Computed values

| formula | symmetry | system | method | remark | result | expt. |
|---|---|---|---|---|---|---|
| Bi2S3 | P21/c | - | rev-vdW-DF2 | doubtful: it relaxed to a cell whose proportions differ from the given one's by over 8% | direction-averaged hole mass m_h (harmonic mean) 0.409 mₑ | - |
| YSc3Ir2 | Pmc2_1, no. 26 | - | r2SCAN | - | intraband plasma frequency 1.90 eV; v_F,rms 1.73 ×10⁵ m/s; interconnect figure of merit ρλ 26.1 ×10⁻¹⁶ Ω m²; ω_p,min 1.84 eV; ħω_p (max) 2.02 eV; resistivity–mean free path product along the best axis 23.7 ×10⁻¹⁶ Ω m² | - |
| NaCuS2 | Pnnm, no. 58 | - | r2SCAN | - | energy separation ΔE to the next valence band 0.00 eV | - |
| K4PdP2S8 | P-1, no. 2 | hole carriers | HSE06 with spin–orbit coupling | - | Seebeck coefficient at 600 K and a carrier concentration of 1e+18 cm⁻³ 750 μV/K; Seebeck coefficient at 600 K and a carrier concentration of 1e+19 cm⁻³ 551 μV/K; Seebeck coefficient at 600 K and a carrier concentration of 1e+20 cm⁻³ 354 μV/K; Seebeck coefficient at 600 K and a carrier concentration of 1e+21 cm⁻³ 162 μV/K | - |
| PaZr4Ti2MoSe16 | C2/m | - | r2SCAN+rVV10 | - | formation enthalpy -1.36 eV per atom | - |
| wolframite-type GaTaO4 | - | (010) slab | r2SCAN | - | surface ionisation energy 7.65 eV | - |
| PbHgSSe | P3m1, no. 156 | - | rMGGAC | - | computed E_gap 1.09 eV | - |
| Ca2Ir4SnGe3 | P-4m2, no. 115 | - | r2SCAN | - | V/N 18.7 A^3/atom | - |
| Al2MoO6 | P4_2/mnm, no. 136 | - | r2SCAN | - | G-modulus 136 GPa; elastic modulus 341 GPa; ν 0.26; crystal density 4.73 g/cc; K 232 GPa; universal anisotropy index A^U 1.1 | - |
| Sb2O3 | P21/c | - | HSE06 | - | computed E_gap 3.45 eV | Sb2O3 (senarmontite, Fd-3m): band gap 4.2 eV |
| ordered Mo0.25W0.75O3 | Cm, no. 8 | - | PBEsol | doubtful | conduction-band effective mass 0.39 mₑ | - |
| Y7Ni2S2 | Imm2, no. 44 | - | r2SCAN | - | Y 4d electron count per atom (filled states) 2.1; yttrium 4d band centre (filled states only, Fermi level at zero) -1.77 eV; Ni 3d electron count per atom (filled states) 8.8; nickel 3d band centre (filled states only, Fermi level at zero) -2.03 eV; S 3p electron count per atom (filled states) 4.7; sulfur 3p band centre (filled states only, Fermi level at zero) -4.91 eV | - |
| LaAlGe2 | Cmcm | - | r2SCAN | - | La 5d electron count per atom (filled states) 2.0; lanthanum 5d band centre (filled states only, Fermi level at zero) -2.84 eV; La 4f electron count per atom (filled states) 0.2; lanthanum 4f band centre (filled states only, Fermi level at zero) -1.54 eV; Al 3p electron count per atom (filled states) 2.0; aluminum 3p band centre (filled states only, Fermi level at zero) -4.65 eV | - |
| BaPt(CN)4·4H2O | C2/c | - | r2SCAN+rVV10 | - | hole mass parallel to the c-axis 0.13 mₑ | - |
| β-TeO3 | - | at 8 GPa | PBEsol | - | min. optical phonon freq. at Γ (imag. as negative) 201.2 cm^-1; average lattice thermal conductivity at room temperature 61.51 W/mK; κ_L (⊥ c, 300 K) 52.41 W/mK; phonon thermal conductivity along the c-axis at room temperature 79.73 W/mK; average lattice thermal conductivity of the isotopically pure crystal at room temperature 63.91 W/mK | - |
| Ba2MgAg6Zn | C2/m, no. 12 | - | r2SCAN | - | absolute value of eQV_zz/h at the magnesium nucleus 9.26 MHz; highest NQR transition frequency for Mg 2.78 MHz; electric field gradient V_zz at Zn -4.46 ×10²¹ V/m²; (V_xx − V_yy)/V_zz at the Zn site 0.09; absolute value of eQV_zz/h at the zinc nucleus 13.2 MHz; highest NQR transition frequency for Zn 3.94 MHz | - |
| Sr2CuAuAl4 | Amm2, no. 38 | - | r2SCAN | - | N(E_F) including spin-orbit coupling 0.40 per eV per atom | - |
| LiScPdSn | F-43m, no. 216 | - | r2SCAN | - | bulk modulus B_0 100 GPa | - |
| orthorhombic MgSnN2 | - | - | r2SCAN | - | computed smallest direct gap 1.58 eV | MgSnN2 (alloy, Fm-3m): band gap 2.3 eV |
| Sr10Bi3Sb3 | P-62m, no. 189 | - | r2SCAN+rVV10 | - | Sb 5p electron count per atom (filled states) 4.9; antimony 5p band centre (filled states only, Fermi level at zero) -2.33 eV | - |
| La2BiInO7 | Imma, no. 74 | at 300 K | r2SCAN | - | frequency at 50% cumulative lattice thermal conductivity 45 cm^-1; frequency at 90% cumulative lattice thermal conductivity 125 cm^-1 | - |
| Ag5Al6 | C2/m | - | PBEsol | - | density of electronic states g(E) within roughly 0.4 eV on either side of the Fermi level 0.296 states/eV per atom | - |
| SrPtSO6 | P312 | - | r2SCAN+D3(BJ)-ATM | - | formation enthalpy -1.48 eV per atom | - |
| Heusler LiRhGa2 | - | - | MS2 | - | formation enthalpy -0.58 eV per atom | - |